Computed values

Calculations on monoclinic Sr7Os4O19 (010) (space group C2/m) (terminated by half a layer of O over Sr7Os4O7, 12 O and Sr7Os4O7) with r²SCAN yield a work function φ of 4.53 eV.

With GGA-PBEsol, we obtain for tetragonal Ti5TaSb2 (space group P-4m2) (-1% uniaxial strain parallel to [001]) an energy difference ΔE with respect to the unstrained lattice of 1.003 meV/atom and a σ_uniaxial (tensile > 0) of -1.942 GPa.

With GGA-PBEsol, we obtain for orthorhombic MoNi5 (space group Cmmm) a bulk modulus B_0 of 244 GPa.

Calculations on orthorhombic In3SbS2 (space group Pmn21) with r²SCAN+rVV10 yield a mean atomic volume of 24.5 Å^3/atom.

With r²SCAN, we obtain for Ni9RuGa2 (space group P4/mmm) a mean atomic volume of 11.2 Å^3/atom.

Calculations on rhombohedral Lu2C3N6 (space group R32) with PET-OMAD-S (machine-learned potential) yield a mean atomic volume of 14.7 Å^3/atom. Measurements on it find a volume of 15.16 Å³/atom (293 K, diffraction).

With GGA-PBEsol, we obtain for Ti3PtCo2 (space group P4/mmm) a lowest zone-center optical phonon frequency (negative if imaginary) of 68.30 cm-1.

With r²SCAN, we obtain for orthorhombic Y2AuSe (space group Cmcm) a reflectance at a wavelength of 450 nm of 24 %, a reflectance at a wavelength of 550 nm of 46 %, a reflectance at a wavelength of 633 nm of 51 % and a reflectance at a wavelength of 650 nm of 52 %.

Calculations on monoclinic SrGaNbO5 (space group C2/c) with HSE yield a theoretical min. direct gap of 4.62 eV and a theoretical E_g (with SOC) of 4.56 eV.

Calculations on MnP-type PdSi (biaxial ε_∥ = -2.4%, (100) plane) with optB88-vdW yield a N(E) within ~0.2 eV of E_F of 0.274 states/eV per atom.

Calculations on Ga5N3As2 (space group R3m) with GGA-PBEsol (remark: without LO-TO splitting) yield a highest optical phonon frequency at Γ of 624 cm-1.

With r²SCAN+rVV10 shifted to the HSE06 gap, we obtain for trigonal CsGaZrBr6 (space group P-31c) a n_o(589 nm) of 2.23 and a refractive index n_c at 589 nm of 1.91.

With the RPA on the bulk modulus (on r²SCAN's orbitals), we obtain for tetragonal CdTh5Se4 (space group I4/m) a bulk modulus in the random-phase approximation of 98 GPa.

With DD-r²SCANH, we obtain for monoclinic RbTaSBr4 (space group C2) a theoretical electronic band gap of 3.96 eV.

Calculations on perovskite BaZrS3 (space group Pnma) (on the r2SCAN+rVV10 structure) with QSGW with the vertex yield a theoretical electronic band gap of 2.20 eV. In experiments on it, the band gap is 1.73 eV (perovskite, direct, UV-Vis and photoluminescence).

Calculations on rhombohedral CdZnTe2 (space group R3m) with PBEsol+D3(BJ) yield a mean atomic volume of 29.9 Å^3/atom.